crystal; symmetry; case; functional; remark; result; lab value
LaYTe3; Pnma; -; r²SCAN+rVV10; -; energy of formation -1.8 eV/atom; -
(010) orthorhombic Co2SiY surface; No. 63; top layer half a layer of Y, then Co; r2SCAN; -; work function 3.2 eV; -
YAG (Al5O12Y3); -; substitutional Mo on the Y site (Mo_Y); DD-RSH-CAM; -; "zero phonon line (hole capture at charge 0) 5.05 eV; mean phonon energy (hole capture at charge 0) 76 meV"; -
monoclinic GaGeIr2; No. 14; 2/2 SL; PBEsol; -; volume 15 Å³/atom; -
Sr3Sn2O7; Cmcm; Sr migration by the interstitial mechanism, charge: 2, path: the easiest; HSE06 on a learned potential's paths; -; migration barrier 1.10 eV; -
trigonal InLiMo3O8; No. 156; substitutional Sn on the In site (Sn_In); HSE06; further charges may be stable; "transition level above valence band (+1/0) 2.24 eV; transition level below conduction band (+1/0) 0.44 eV"; -
tetragonal Ba2Cu4Ge3In; No. 115; -; r2SCAN; -; energy of formation -0.3 eV/atom; -
MnIr(112)/Ca3WO6(010); -; -; r²SCAN+rVV10; -; "shortest distance across 1.82 Å; interface dipole 0.350 eV"; -
rhombohedral LiSe3Ta; No. 161; -; HSE06; -; mean electron mass 0.47 m_e; -
tetragonal BLiMgN2; No. 119; -; PBEsol; -; energy of formation -1.0 eV/atom; -
Zn5Se2Te3; I-4m2; -; PBEsol; doubtful; static permittivity 11; -
In3Al2AsSb4; R3m; at 3 GPa; r2SCAN; -; change in volume -5.165 %; -
monoclinic AsF8I; No. 15; -; r²SCAN+rVV10; -; "electrons per atom (filled shells, F 2p) 5.5; band centre from the valence band top (filled shells, F 2p) -4.00 eV"; -
trigonal CGa2Ta4; No. 164; -; r2SCAN; -; "density 13.23 g/cm³; energy above competing phases 179 meV/atom; cohesive energy 6.77 eV/atom; states at Fermi level 0.54 per eV per atom"; -
cubic ordered In0.875Al0.125As; No. 216; interstitial H (H_i); HSE06; -; "transition level above valence band (+1/0) 0.69 eV; transition level below conduction band (+1/0) 0.00 eV"; -
monoclinic Ga2S2Se2Zn; No. 5; -; r2SCAN; -; mean electron mass 0.22 m_e; -
(001) tetragonal Ca2Co6P5 surface; No. 139; top layer half a layer of Ca, then P, 2 Co and P; r2SCAN; -; "mean surface energy 1.04 J/m²; mean tensile surface stress averaged over directions 3.4 N/m"; -
sulvanite Cu3NbS4; P-43m; N on S's site, in the growth that favours it most; r²SCAN with HSE06 band edges; -; "formation energy with Fermi level at valence band top (charge 0) 2.88 eV; formation energy with Fermi level at valence band top (charge -1) 3.94 eV"; -
tetragonal CrMn4V5; No. 123; -; r²SCAN + SOC; -; spin magnetisation 0.10 T; -
CuZnCr4Se8; F-43m; -; r²SCAN + SOC; -; spin magnetisation 0.46 T; -
YZr2Ni9; P4/mmm; -; r2SCAN; -; resistivity times mean free path along worst axis 33.1 ×10⁻¹⁶ Ω m²; -
monoclinic Cl2CoH6N2; No. 12; -; r²SCAN+U+rVV10; -; "highest phonon frequency 3527 cm-1; highest longitudinal phonon frequency at gamma 3527 cm-1; mean phonon frequency 1075 cm-1; Debye temperature of the mean phonon frequency 2062 K; widest phonon gap 1692 cm-1; zero point energy 199.9 meV/atom"; -
monoclinic B3H4Na3O8; No. 9; -; r²SCAN + SOC; -; "valence spin splitting 2 meV; conduction spin splitting 0.00 meV"; -
monoclinic Ag3CdCl8; No. 12; -; HSE06; -; computed least direct gap 1.11 eV; -
monoclinic O4SbTiTl; No. 11; -; HSE06; -; computed band gap 4.2 eV; -
monoclinic PtS4Se2Sn2; No. 12; -; SG4; -; mean electron mass 0.34 m_e; -
monoclinic Gd4N2SSe2; No. 12; -; HSE06; -; computed least direct gap 2.31 eV; -
trigonal Ba2CoO2S2Zn; No. 156; (0001)-plane biaxial strain: +3.6%, cell clamped out of plane; r2SCAN; -; net moment 0.4 μB/atom; -
Cs2NaBiCl6; Fm-3m; -; r²SCAN+rVV10; -; "shear modulus 13 GPa; Young's modulus 33 GPa"; -
rhombohedral Al4C3; No. 166; substitutional Cl on the C site (Cl_C) (6-fold site), sublattice concentration 1/21; PBEsol; -; "computed widest gap near the Fermi level 0.833 eV; computed gap between filled and empty levels 0.000 eV"; undoped Al4C3 (R-3m): band gap = 2.3 eV (single crystal, optical absorption)
monoclinic Ga3N3V4Zr2; No. 15; -; r2SCAN; -; volume 13 Å³/atom; -
Cr(110) on MoSi-ended Mo3Si(001) (A15 structure); -; -; r²SCAN+rVV10; -; "work of separation 4.45 J/m²; work of adhesion (at most twice the metal's surface energy) 4.45 J/m²; contact angle 65 degrees; spacing 2.06 Å"; -